First-principles data

| Crystal | Symmetry | Case | Method | Average volume per atom [A^3/atom] | observed |
|---|---|---|---|---|---|
| BeLi4O3 | C2221, No. 20 | - | r2SCAN meta-GGA | 7.7 | - |
| AgO2Y | P63/mmc, No. 194 | - | PET-OMAD-S (machine-learned potential) | 16.1 | - |
| NPRuU | P4/nmm, No. 129 | - | r2SCAN meta-GGA | 15.4 | - |
| rutile F2Fe | - | - | r2SCAN+U+rVV10 | 12.1 | volume 12.17 Å³/atom (diffraction) |
| CdGeN2 | R-3m, No. 166 | - | PET-MAD-S 1.6 (machine-learned potential) | 10.9 | - |
| Fe2NaO4Zn | R-3m, No. 166 | - | r2SCAN meta-GGA | 10.2 | - |
| Mn3OsRu | Imm2, No. 44 | - | r2SCAN meta-GGA | 13.4 | - |
| Ra3NiO5 | I4/mcm | - | r2SCAN+U | 18.4 | - |
| CaCl4Ge2 | P-3m1, No. 164 | - | r2SCAN+rVV10 | 27.9 | - |
| pyrite-type RhSe2 | - | - | DFT (PBE) | 18.9 | volume 17.84 Å³/atom (diffraction) |
| β-HgS | - | - | DFT (PBEsol) | 25.4 | volume 25.05 Å³/atom (diffraction) |
| CaF2 | Fm-3m, No. 225 | [001] axis strained uniaxially by +0.5% | PET-MAD-S 1.6 (machine-learned potential) | 13.5 | unstrained CaF2 (Fm-3m): volume 13.59 Å³/atom (diffraction) |
| GePdSr | P213, No. 198 | - | r2SCAN meta-GGA | 24.3 | - |
| BN | F-43m | -0.5% biaxial strain in the (111) plane | PW91 | 5.9 | unstrained BN (F-43m): volume 5.91 Å³/atom (diffraction) |
| double perovskite Ca2MnReO6 | P21/c | - | r2SCAN meta-GGA | 11.7 | - |
| NaMg3InTe5 | C2221 | - | r2SCAN+rVV10 | 34.9 | - |
| BiF4 | I4/mmm, No. 139 | - | r2SCAN+rVV10 | 14.5 | - |
| hexagonal B2Ta | - | - | r2SCAN meta-GGA | 9.1 | volume 8.81 Å³/atom (diffraction) |
| beta-AlLi | Fd-3m, No. 227 | at p = 5 GPa | DFT (PBEsol) | 14.5 | - |
| Ag2BaS2 | R-3m, No. 166 | - | r2SCAN+rVV10 | 24.8 | Ag2BaS2 (P-3m1): volume 23.97 Å³/atom (diffraction) |
| L12 Al3Y | - | - | DFT (PBE) | 19.3 | - |
| FO3PSn | P1, No. 1 | - | r2SCAN meta-GGA | 16.9 | FO3PSn (P21/c): volume 14.88 Å³/atom (diffraction) |
| MoO3 | P-1, No. 2 | - | r2SCAN+rVV10 | 13.2 | MoO3 (Pnma): volume 12.69 Å³/atom (diffraction) |
| IZr | P4/nmm, No. 129 | - | rev-vdW-DF2 | 27.2 | - |